First-principles data

Formula, Symmetry, System, experimental value, Method, Result
RuAgO3, "Pnma, orthorhombic", -, -, r2SCAN meta-GGA, ΔE_f -0.71 eV/atom
BaLiHTe, "P3m1, trigonal", -, -, HSE06 hybrid DFT, calculated E_gap 3.16 eV
BeMn3Zr2, "R-3m, rhombohedral", -, -, r2SCAN meta-GGA, ΔE_f -0.12 eV/atom
SnZrBa2O6, "Fm-3m, cubic", -, -, r2SCAN meta-GGA, magnetic moment 0.00 μB per atom
KO3Br, R3m, at 3 GPa, KO3Br (R3m) at ambient pressure: volume = 16.95 Å³/atom (diffraction), DFT (PBEsol), V/N 15.0 Å³ per atom
Ga2InSe2S, "Cm, monoclinic", "ultrathin sheet, 1-layer", -, PBE+D3(BJ), cleavage energy 0.29 J/m2
AuLi2NaO2, "Ibam, orthorhombic", -, -, HSE06+D3, calculated E_gap 2.23 eV
ordered AlAs0.5Sb0.5, "P-4m2, tetragonal", pressure: 4 GPa, -, r2SCAN meta-GGA, hole effective mass (harmonic mean over directions) 0.239 mₑ
SnSrAs2, "I4/mcm, tetragonal", -, -, r2SCAN+rVV10, calculated E_gap 0.11 eV
BiSbSe3, R3m, "sheet, 3 layers", -, PBE+D3(BJ), cleavage energy 0.41 J/m2
hexagonal chromium disilicide, -, -, "a = 4.42 Å (γ hP9), density = 4910 kg/m³ (C40)", DFT (PBEsol), unit-cell edge length a 4.367 angstrom; c 6.316 angstrom; density ρ 5.166 g/cm^3; mean distance to the closest neighbouring atom 2.453 angstrom
potassium magnesium hydride, "Pm-3m, cubic", -, -, r2SCAN meta-GGA, magnetic moment 0.00 μB per atom
barium hydride, "P63/mmc, hexagonal", -, -, HSE06 hybrid DFT, calculated lowest direct bandgap 3.73 eV
TiPb3O6, "P4bm, tetragonal", -, -, DFT (PBEsol), high-frequency dielectric constant 6.50; min ω_opt(Γ) 38 cm^-1; frequency of the highest optical mode at the Γ point (LO–TO splitting included) 830 cm^-1; mean infrared-active phonon frequency 69 cm^-1
HgBaAsH, "P3m1, trigonal", -, -, HSE06 hybrid DFT, V/N 23.2 Å³ per atom
GaMgCaN, "Pmmn, orthorhombic", -, -, r2SCAN+rVV10, calculated E_gap 0.00 eV
Ta3Bi2S6, "P63/mcm, hexagonal", -, -, optB86b-vdW, density ρ 7.74 g/cm^3; formation energy with respect to competing phases -32 meV/atom; electronic density of states at the Fermi level N(E_F) 0.29 per eV per atom
WMgN2, "P63/mmc, hexagonal", -, -, DFT (PBE), calculated lowest direct bandgap 1.94 eV
SrPd3B, Pm-3m, -, -, "a learned potential, on a structure that the potential relaxed and DFT didn't", "volume of the MLFF-optimized structure without DFT optimization 16.22 Å³ per atom; formation energy from a machine-learning potential on its own relaxed structure without DFT relaxation -0.469 eV/atom; ML-potential decomposition energy (negative if stable, structure relaxed by the potential and not by DFT) 87 meV/atom"
Fe2NbP2, "Pnma, orthorhombic", -, -, r2SCAN meta-GGA, ΔE_f -0.51 eV/atom
Ta2N3, Cmcm, -, -, r2SCAN meta-GGA, V/N 10.5 Å³ per atom
WTiC2, "P63/mmc, hexagonal", -, -, r2SCAN meta-GGA, density ρ 10.50 g/cm^3; atomisation energy per atom 7.57 eV/atom; electronic density of states at the Fermi level N(E_F) 0.09 per eV per atom
ordered Ba0.5Sr0.5Zn2P2, "P4/mmm, tetragonal", -, -, PBE0, ΔE_f -0.76 eV/atom
LuScP2O8, "I-4m2, tetragonal", -, -, HSE06 hybrid DFT, calculated E_gap 6.44 eV